Crystal, Space group, System, experiment, Theory, Remark, Result
K2ZnPH, P21/m, -, -, DFT (r2SCAN), -, field gradient Vzz (Zn) 15.8 ×10²¹ V/m²; field gradient's asymmetry (Zn) 0.37; quadrupole coupling size (Zn) 46.6 MHz; highest NQR line (Zn) 13.6 MHz; field gradient Vzz (P) 2.27 ×10²¹ V/m²; field gradient's asymmetry (P) 0.54
MoTe2 on Mo0.5W0.5S2, -, -, -, r2SCAN+rVV10, -, binding energy 17.5 meV/Å²; spacing 3.65 Å; interface dipole -0.0899 eV
Y4CuGa3, "P4/mmm, #123", -, -, DFT (r2SCAN), -, states at the Fermi level 0.60 per eV per atom
SrInAlF6, P312, -, -, DFT (r2SCAN), -, energy above hull 128 meV/atom; cohesive energy 4.89 eV/atom; density 3.58 g/cm³
strontium bismuth tantalate, "Aea2, #41", -, "SrBi2Ta2O9 (Cmc21): refractive index = 2.25 (film, at 1064 nm), electronic permittivity = 5.3", r2SCAN shifted to the HSE06 gap, -, refractive index at long wavelengths 2.18; electronic permittivity 4.74; refractive index at 589 nm 2.24; birefringence at long wavelengths 0.020; birefringence at 589 nm 0.023; Abbe number 28
Fm-3m NaCl (100) on a Pnma SrH2 (001) substrate, -, -, -, r2SCAN+rVV10, -, work of separation 0.437 J/m²; shortest distance across 2.33 Å; interface dipole 0.343 eV
Sc3Au4Si4, "Immm, #71", -, -, DFT (r2SCAN), -, calculated band gap with spin-orbit coupling 0.00 eV
SrFeRuAs2, "I-4m2, #119", -, -, DFT (r2SCAN), -, "electrons per atom (filled shells, As 4p) 4.0; band centre from the Fermi level (filled shells, As 4p) -4.00 eV"
Fm-3m TiC (100) on an I4/m Nb5Te4 (110) substrate, -, -, -, r2SCAN+rVV10, -, work of separation 0.83 J/m²; shortest distance across 2.20 Å; contact potential 0.49 eV
NbBr3Cl, "C2/m, #12", -, -, r2SCAN+rVV10, -, energy above hull 14 meV/atom; cohesive energy 3.69 eV/atom; density 4.44 g/cm³
amorphous La58Al42 oxide, -, -, -, r2SCAN+rVV10, a learned potential made the glass, Cahill-Pohl minimum thermal conductivity at 300 K 0.82 W/(m K); Cahill-Pohl minimum thermal conductivity at high temperature 0.91 W/(m K); longitudinal speed of sound 4.93 km/s; transverse speed of sound 2.49 km/s
Cu4NiAl5, "P4/mmm, #123", -, -, optB88-vdW, -, density of states within about 0.2 eV of the Fermi level 0.242 states/eV per atom
Sr2IrPt3In4, "P-4m2, #115", -, -, hybrid DFT (HSE06), -, calculated band gap 0.00 eV
BaAgNiF6, C2, -, -, r2SCAN+U, without LO-TO splitting, highest zone-center phonon 440 cm-1
NpNi2Si2, "I4/mmm, #139", -, -, DFT (r2SCAN), -, "sizes of spin moments (with spin-orbit coupling, Np) 3.31 μB"
FeGa7(BAs4O16)(AsO4)5, "C2, #5", "neutral O monovacancy (VO), O-rich conditions", -, r2SCAN+U, -, formation energy 2.39 eV
Ra2AmNbO6, "Fm-3m, #225", -, -, DFT (r2SCAN), -, field gradient Vzz (O) -0.94 ×10²¹ V/m²; field gradient's asymmetry (O) 0.64; quadrupole coupling size (O) 0.584 MHz; highest NQR line (O) 0.164 MHz
SrCaSi, "Pnma, #62", "substitutional Cr impurity at the Ca site (CrCa), under the most favorable growth conditions for the defect", -, r2SCAN with HSE06 band edges, -, formation energy with Fermi level in mid gap 1.25 eV
TiPt4Zn2Al, P4/mmm, (112) surface, -, DFT (PBEsol), -, surface energy 1.51 J/m2
Lu2SnO, Cmcm, (130) surface, -, DFT (r2SCAN), -, surface energy 0.87 J/m2
B2 ScIr, "Pm-3m, #221", -, "formation enthalpy = -179.4 kJ/mol, or -0.9297 eV/atom (powder, direct synthesis calorimetry)", DFT (r2SCAN), -, formation energy -1.12 eV/atom
LaSc5Al3, "P63/mcm, #193", -, -, DFT (r2SCAN), -, reflectance (450 nm) 50 %; reflectance (550 nm) 48 %; reflectance (633 nm) 50 %; reflectance (650 nm) 51 %
BaCaAuBi, "F-43m, #216", -, -, r2SCAN and r2SCAN+rVV10, signs depend on the cell's orientation, ions' part of the Pockels coefficient (r41) 1.00 pm/V
MgFe11O18, P1, -, -, r2SCAN+U, -, energy above hull 27 meV/atom; density 5.07 g/cm³
C16H15BrN2O2, "P21, #4", -, -, r2SCAN+rVV10, -, field gradient Vzz (Br) 74.2 ×10²¹ V/m²; field gradient's asymmetry (Br) 0.12; quadrupole coupling size (Br) 554 MHz; highest NQR line (Br) 278 MHz
cubic BaZrO3, Pm-3m, -, "smallest direct gap = 5.3 eV (cubic perovskite, Gamma-Gamma)", hybrid DFT (HSE06), -, calculated least direct gap 4.98 eV
BaHfV2O8, "P-3m1, #164", -, -, hybrid DFT (HSE06), -, calculated band gap 4.69 eV
KNaZn3O4, "Cm, #8", "neutral O monovacancy (VO) (next to 2 Na and 2 Zn), supercell size: 27 atoms", -, hybrid DFT (HSE06), -, calculated widest gap near the Fermi level 1.818 eV; calculated gap between filled and empty levels 1.818 eV
LiBaAs (11-22) surface, "P-6m2, #187", -, -, DFT (r2SCAN), -, surface energy 0.63 J/m2
Ti3NbC4, I4/mmm, -, -, r2SCAN with the coupling to phonons, -, Sommerfeld coefficient γ in r2SCAN 6.18 mJ/(mol K²)
Mg2HgSe2Te, "Cm, #8", -, -, DFT (PBEsol), -, volume 29.2 Å³/atom
Pm-3m LaB6 (111) on a P63/mmc MgMoN2 (0001) substrate, -, -, -, r2SCAN+rVV10, -, shortest distance across 2.28 Å; interface dipole 0.486 eV